Cu (Fm-3m): theory against experiment

Volume
- calculated, r2SCAN: 11.47 Å³/atom
- calculated, PBEsol+SOC: 11.33 Å³/atom
- calculated, HSE06: 11.94 Å³/atom
- calculated, PBEsol: 11.34 Å³/atom
- calculated, revPBE: 12.29 Å³/atom
- calculated, PBE: 11.98 Å³/atom
- calculated, vdW-DF3-opt2: 11.68 Å³/atom
- calculated, PBE+SOC: 11.85 Å³/atom
- calculated, SevenNet-l3i5 (machine-learned potential): 11.79 Å³/atom
- calculated, LAK: 12.18 Å³/atom
- calculated, ADP (force field): 11.81 Å³/atom
- calculated, PBE+rVV10L: 11.81 Å³/atom
- calculated, PBE0: 11.96 Å³/atom
- calculated, MS2: 11.18 Å³/atom
- experiment: 11.50 Å³/atom (diffraction)
- experiment: 11.81 Å³/atom (diffraction)

C11
- calculated, PBEsol: 205.6 GPa
- calculated, LAK: 171.6 GPa
- calculated, vdW-DF: 139 GPa
- calculated, revPBE+D3: 227 GPa
- calculated, RPBE: 155.3 GPa
- calculated, EAM (force field): 170 GPa
- calculated, rVV10: 170 GPa
- calculated, LDA: 234.3 GPa
- calculated, r2SCAN: 200.8 GPa
- calculated, PBE: 174.6 GPa
- calculated, MS2: 210 GPa
- calculated, PET-MAD-S 1.6 (machine-learned potential): 164.2 GPa
- calculated, SevenNet-0 (machine-learned potential): 175.8 GPa
- calculated, vdW-DF3-opt2: 187 GPa
- experiment: 168.3 GPa (single crystal, 298 K)
- experiment: 168 GPa (fcc, single crystal, 298 K)
- experiment: 170 GPa (fcc)
- experiment: 168.4 GPa (fcc)

C12
- calculated, MACE-MPA-0 (machine-learned potential): 117.4 GPa
- calculated, PBE: 122.1 GPa
- calculated, MEAM (force field): 125.2 GPa
- calculated, PW91: 121.5 GPa
- calculated, PBE+SOC: 128.2 GPa
- calculated, r2SCAN: 143.7 GPa
- calculated, optB86b-vdW: 132 GPa
- calculated, PBEsol: 145.6 GPa
- calculated, PBE+D3(BJ): 142.8 GPa
- calculated, SevenNet-0 (machine-learned potential): 126.6 GPa
- calculated, r2SCAN+D4: 152 GPa
- calculated, LDA: 168.9 GPa
- calculated, OFR2: 144 GPa
- calculated, PET-MAD-S 1.6 (machine-learned potential): 115.8 GPa
- experiment: 121.4 GPa (A1, single crystal, 298 K, adiabatic)
- experiment: 119.9 GPa (single crystal, 298 K)
- experiment: 122.5 GPa (fcc, single crystal, listed beside 0 K calculations)

Cohesive energy
- calculated, PBE: 3.52 eV/atom
- calculated, r2SCAN: 3.89 eV/atom
- calculated, r2SCAN+rVV10: 4.13 eV/atom
- experiment: 3.5 eV per atom (approximate value)

Young's modulus
- calculated, optB86b-vdW: 143.2 GPa
- calculated, rev-vdW-DF2: 140 GPa
- calculated, PET-OMat-S (machine-learned potential): 131.9 GPa
- calculated, HSEsol: 145 GPa
- calculated, HSE06+D3: 164 GPa
- calculated, PBEsol: 157.8 GPa
- calculated, revPBE+D3: 189 GPa
- calculated, PET-MAD-S 1.6 (machine-learned potential): 119.4 GPa
- calculated, r2SCAN: 154.2 GPa
- calculated, rVV10: 129.3 GPa
- calculated, BEEF-vdW: 121 GPa
- calculated, revTPSS: 178.1 GPa
- calculated, PBE: 135.3 GPa
- calculated, r2SCAN+D4: 162 GPa
- experiment: 130 GPa (soft)
- experiment: 117 GPa (bulk material)
- experiment: 129.8 GPa (fcc)

Plasma energy
- calculated, PBE+D3: 9.154 eV
- calculated, PBEsol: 9.082 eV
- calculated, vdW-DF-cx: 9.216 eV
- calculated, r2SCAN: 9.262 eV
- calculated, LDA: 9.319 eV
- calculated, optB86b-vdW: 9.064 eV
- calculated, PBE: 8.932 eV
- calculated, r2SCAN+D3(BJ)-ATM: 9.317 eV
- calculated, SCAN+rVV10: 9.353 eV
- calculated, vdW-DF2: 9.013 eV
- calculated, revPBE: 9.078 eV
- calculated, PW91: 8.951 eV
- calculated, r2SCAN+D3(BJ): 9.37 eV
- calculated, RPBE: 8.942 eV
- experiment: 9.3 eV (bulk, Drude parameter)
- experiment: 8.4 eV (300 K, infrared Drude fit)
- experiment: 9 eV (approximate, Drude plasma energy)
- experiment: 8.76 eV (Drude fit to optical data)

Mean speed of sound
- calculated, r2SCAN: 2.8 km/s
- experiment: 2.612 km/s (Debye average of CRC Handbook measured speeds)

Lattice thermal conductivity at 300 K
- calculated, r2SCAN: 17 W/(m K)
- experiment: 401 W/(m K) (thermal conductivity, fcc)
- experiment: 398 W/(m K) (thermal conductivity, 255 K)
- experiment: 393 W/(m K) (thermal conductivity)
- experiment: 400 W/(m K) (thermal conductivity, cubic close-packed, 300 K)

Bulk modulus
- calculated, r2SCAN: 163 GPa
- calculated, MS2: 168 GPa
- calculated, vdW-DF3-opt2: 150 GPa
- calculated, SCAN: 159 GPa
- calculated, HSE06+D3: 160 GPa
- calculated, vdW-DF2: 102 GPa
- calculated, BLYP: 116 GPa
- calculated, vdW-DF: 126.3 GPa
- calculated, CHGNet 0.3.0 (machine-learned potential): 170.9 GPa
- calculated, rev-vdW-DF2: 148 GPa
- calculated, r2SCAN, Reuss's bound at 300 K: 153 GPa
- calculated, LDA: 190.7 GPa
- calculated, HSE06: 128 GPa
- calculated, revTPSS: 177.8 GPa
- experiment: 140 GPa (fcc)
- experiment: 137.3 GPa (fcc, 300 K, resonant ultrasound spectroscopy)

C66
- calculated, PBEsol: 93.9 GPa
- calculated, PBE: 79.1 GPa
- calculated, LDA: 100 GPa
- calculated, vdW-DF-cx: 88.9 GPa
- calculated, optB88-vdW: 71.6 GPa
- calculated, r2SCAN: 91.5 GPa
- calculated, RPBE: 72.6 GPa
- calculated, SCAN: 91.9 GPa
- calculated, revPBE: 74.4 GPa
- calculated, rVV10: 75.8 GPa
- calculated, OFR2: 92.5 GPa
- calculated, HSEsol: 90.1 GPa
- calculated, PBE+D3: 98.8 GPa
- calculated, rev-vdW-DF2: 79.8 GPa
- experiment: 75.2 GPa (single crystal)